rock-salt ScSb (Fm-3m), at 4.5 GPa by PET-OMAD-S (machine-learned potential) => atomic volume 23.1 Å³/atom [experimental value: ScSb (Fm-3m) at ambient pressure: volume = 25.14 Å³/atom (diffraction)]
ScNa₃Br₆ (No. 5) by DD-r²SCANH with spin-orbit coupling => bandgap difference (lowest direct − fundamental, DD-r2SCANH) 0.14 eV
Ti2Cd (I4/mmm), +1.6% biaxial strain in the (001) plane by r²SCAN => lowest zone-center optical phonon frequency (negative if imaginary) 105.3 cm⁻¹
AlTa₂C (No. 164) by r²SCAN => atomic volume 14.5 Å³/atom
RuTe₂ (No. 205) by r²SCAN+rVV10 => atomic volume 22.0 Å³/atom [experimental value: volume = 21.75 Å³/atom (diffraction)]
SnCs₂GeI₆ (No. 225) by HSE06 => computed Eg (direct) 0.75 eV [experimental value: SnCs2GeI6 (alloy, R3m): band gap = 1.5 eV (film, optical absorption)]
Mo₂VN₂ (No. 139) by PBE => heat of formation -0.41 eV/atom
Sr₂OI₂ (No. 72) by r²SCAN+rVV10 => atomic volume 31.3 Å³/atom [experimental value: volume = 31.09 Å³/atom (173 K, diffraction)]
Pd₂Si (No. 225) by PBEsol => atomic volume 15.1 Å³/atom [experimental value: Pd2Si (P-62m): volume = 13.94 Å³/atom (diffraction)]
InI (No. 63) by PBEsol => directional harmonic mean hole mass ⟨1/mh*⟩⁻¹ 0.189 m_e, Voigt–Reuss–Hill shear modulus 11.09 GPa, Young's modulus (Voigt–Reuss–Hill average) 28.32 GPa, Hill-averaged Poisson ratio 0.276, isotropic aggregate VP 2.489 km/s
AlSeBr (No. 29) by r²SCAN+rVV10 => highest Γ-point phonon frequency without LO–TO splitting 445 cm⁻¹, frequency of the most intense Raman mode in the 120–400 cm⁻¹ range 148 cm⁻¹, Raman scattering efficiency of the strongest peak in the 120–400 cm⁻¹ range 588.3 10⁻⁹ per cm and steradian, total Raman scattering efficiency in the 120–400 cm⁻¹ range (excluding LO modes) 721.9 10⁻⁹ per cm and steradian, area of the most intense Raman band in the 120–400 cm⁻¹ range as a percentage of the full-spectrum area 53 %
rhabdophane-type YPO₄ by r²SCAN => density 3.58 g cm⁻³, E_hull (compound itself excluded from the hull) 50 meV per atom, crystal binding energy relative to isolated atoms 6.40 eV/atom [experimental value: YPO4 (xenotime, I41/amd): density = 4.307 g/cm³ (298 K)]
t-ZrO₂, under uniaxial strain of +3% in the [110] direction by PBE => atomic volume 11.7 Å³/atom [experimental value: unstrained ZrO2 (P42/nmc): volume = 11.13 Å³/atom (diffraction)]
TlSe₃Cl (No. 3) by r²SCAN+rVV10 => density 5.50 g cm⁻³, crystal binding energy relative to isolated atoms 2.79 eV/atom
PtBa₂ (No. 58) by PBE => density 5.92 g cm⁻³, E_hull (compound itself excluded from the hull) -49 meV per atom, crystal binding energy relative to isolated atoms 3.77 eV/atom, DOS at the Fermi level 0.37 per eV per atom
Be₃N₂ (No. 194), v_N center by the study of a defect in DD-RSH-CAM (on r²SCAN's structures) => anion-vacancy donor transition level below EC calculated with DD-RSH-CAM 0.74 eV, EA − E_VBM of the defect (DD-RSH-CAM) 4.74 eV, depth of the deepest CTL from the closest band edge (DD-RSH-CAM functional) 1.80 eV